First-principles data

With r²SCAN+D3(BJ), we obtain for C20H8S2 [P21/c] (at 3 GPa) a length of lattice vector b of 3.682 Å, a length of lattice vector c of 17.57 Å, a crystallographic density D_x of 1.887 g/cm³, an average nearest-neighbor distance ⟨d_NN⟩ of 1.247 Å, a shortest H nearest-neighbour distance of 1.077 Å and a distance from H to its farthest first-shell neighbor of 1.083 Å. As measured, C20H8S2 (P21/c) has a = 9.659, b = 4.373 Å (single crystal, 173 K, single-crystal X-ray diffraction, on the paper's own axes).

With r²SCAN+D3(BJ), we obtain for a chlorine-on-iodine substitution in ZrIBr2 [Ama2] (substituted fraction x = 1/8) a length of lattice vector b of 6.844 Å, a length of lattice vector c of 12.40 Å and a doped-site bond distance d_avg, averaged over the 2 nearest neighbours of 2.576 Å.